| Compound | Space group | Case | Theory | Remark | Result | measured |
|---|---|---|---|---|---|---|
| CsCl-type NH4Cl | P-43m | - | DFT (r2SCAN) | - | density 1.58 g/cm³; cohesive energy 3.24 eV/atom | NH4Cl (sal-ammoniac, Pm-3m): density 1.519 g/cm³; NH4Cl (solid, Pm-3m): cohesive energy 1779.4 kJ/mol (298 K) |
| L10 PtZn | P4/mmm | - | DFT (r2SCAN) | - | density of states within about 0.2 eV of the Fermi level 0.204 states/eV per atom; mean Fermi velocity 12.13 10⁵ m/s; shear modulus (Hill average) 72.02 GPa; Young's modulus (Hill average) 192.7 GPa; elastic constant C11 329.3 GPa; elastic constant C12 109.8 GPa | - |
| YPtGa | Pnma | - | DFT (PBE) | - | shear modulus 31.5 GPa; Young's modulus 86 GPa | - |
| zinc-blende ZnSe | F-43m | +2% biaxial strain in the (001) plane | TASK | - | calculated band gap 2.8 eV | unstrained ZnSe (zincblende, F-43m): band gap 2.71 eV (300 K) |
| LiNiZrN2 | P3m1 | - | DFT (r2SCAN) | - | largest atomic moment 0.84 μB; magnetisation 0.00 T; size of the spin polarisation at Fermi level 0.0 %; lead of parallel spins over the best other order -1 meV per magnetic atom | - |
| SrPb3GeSe5 | R3m | - | r²SCAN+rVV10 | - | mean electron effective mass 0.28 m_e | - |
| YAgSn | P63mc | - | DFT (r2SCAN) | - | volume 24 Å³/atom | - |
| BaZnO2 | P3121 | - | a calculation of effective masses (r²SCAN on HSE06's structure, without spin-orbit coupling) | - | hole mass in the lightest direction 4.44 mₑ; hole mass in the heaviest direction 4.97 mₑ; holes' distance to the next band at their edge 0.06 eV; electrons' least distance to the next band, among the states near their edge 1.53 eV; holes' least distance to the next band, among the states near their edge 0.00 eV | - |
| LiAgF3 | Pca21 | - | DFT (r2SCAN) | - | largest atomic moment 0.48 μB; magnetisation 0.00 T; lead of parallel spins over the best other order -66 meV per magnetic atom | - |
| PtSiS | Pbca | - | DFT (r2SCAN) | - | formation energy -0.8 eV/atom | - |
| U3SiN | Pm-3m | - | DFT (r2SCAN) | - | largest atomic moment 1.61 μB; magnetisation 0.00 T; size of the spin polarisation at Fermi level 0.0 %; lead of parallel spins over the best other order -40 meV per magnetic atom | - |
| CsAu3 | R-3 | - | DFT (r2SCAN) | - | formation energy -0.2 eV/atom | - |
| LuAgSSe | I41md | - | DFT (r2SCAN) | - | formation energy -1.4 eV/atom | - |
| B32 NaIn | - | - | PET-OMat-S (machine-learned potential) | - | formation energy -0.1 eV/atom | - |
| NiCuSn | P3m1 | - | PET-OMat-S (machine-learned potential) | without LO-TO splitting | highest zone-center phonon frequency 215 cm-1 | - |
| rock-salt NbC | - | +2.4% uniaxial strain along [110] | DFT (PBEsol) | - | density 7.811 g/cm³; mean distance to the nearest neighbour 2.219 Å; shortest distance from C to its first shell of neighbours 2.219 Å; longest distance from C to its first shell of neighbours 2.242 Å; mean transverse strain -0.560 % | unstrained NbC (cubic, Fm-3m): density 7.82 g/cm³ (298 K) |
| Zr4RuP | P4/mcc | - | DFT (r2SCAN) | - | density 7.05 g/cm³; cohesive energy 6.11 eV/atom; states at Fermi level 1.074 per eV per atom | - |
| GaAlN2 | P3m1 | +1.2% biaxial strain in the (0001) plane | optB88-vdW | - | hole mass (harmonic mean over directions) 1.433 m_e; energy relative to the unstrained cell 4.376 meV/atom; mean in-plane stress, positive in tension 4.912 GPa | - |
| AlAs | - | -3.6% uniaxial strain along [110], other dimensions held | DFT (r2SCAN) | doubtful | mean electron effective mass 0.31 m_e | unstrained AlAs (zincblende, F-43m): electron mass 0.35 m_e (300 K) |
| Sn2SiS4 | P2/c | - | r²SCAN+rVV10 | - | net magnetic moment 0.0 μB/atom | - |
| AgCuSi | P63/mmc | - | DFT (PBEsol) | - | lowest optical phonon at the zone centre (negative if imaginary) -46.59 cm⁻¹ | - |
| AgNiCl4 | P2/m | - | r²SCAN+rVV10 | - | formation energy -0.8 eV/atom | - |
| thenardite (Na2SO4) | Fddd | - | DFT (PBE) | - | density 2.55 g/cm³; energy above competing phases -129 meV/atom; cohesive energy 4.33 eV/atom | density 2.698 g/cm³ (thenardite), cohesive energy 2877.2 kJ/mol (enthalpy of atomisation at 298 K) |
| SrLaAsTe | P4/nmm | - | r²SCAN+rVV10 | - | formation energy -1.9 eV/atom | - |
| hcp Ti | - | -2.4% biaxial strain in the (0001) plane, other dimensions held | DFT (PBEsol) | - | mean distance to the nearest neighbour 2.816 Å; shortest distance from Ti to its first shell of neighbours 2.816 Å; longest distance from Ti to its first shell of neighbours 2.832 Å | - |
| beta-ZrNCl | - | - | r²SCAN, without spin-orbit coupling | - | mean electron effective mass 0.80 m_e | - |
| LiBF4 | I41/a | - | hybrid DFT (HSE06) | - | volume 12 Å³/atom | LiBF4 (P3121): volume 12.67 Å³/atom (200 K, diffraction) |
| HgInO2 | P63/mmc | - | DFT (r2SCAN) | - | volume 16 Å³/atom | - |
| Ir | - | at 7.5 GPa | DFT (PBE) | - | density of states within about 0.2 eV of the Fermi level 0.926 states/eV per atom; mean Fermi velocity 7.802 10⁵ m/s; Drude plasma energy (mean over directions) 10.57 eV; resistivity times mean free path, ρλ (mean over directions) 3.702 10⁻¹⁶ Ω m² | Ir (Fm-3m): product of resistivity and mean free path 3.8 10⁻¹⁶ Ω m² (film, 295 K, by Fuchs' model, Fuchs-Sondheimer fit of resistivity against thickness) |
| B8O11Cl2 | Cmc21 | - | r²SCAN+rVV10 | - | density 2.99 g/cm³; energy above competing phases 27 meV/atom; cohesive energy 6.39 eV/atom | - |
| Si9Sb | P2/m | - | r²SCAN+rVV10 | - | net magnetic moment 0.0 μB/atom | - |
| MnIr2S4 | Fd-3m | - | DFT (r2SCAN) | - | largest atomic moment 4.12 μB; magnetisation 0.00 T; lead of parallel spins over the best other order -45 meV per magnetic atom | - |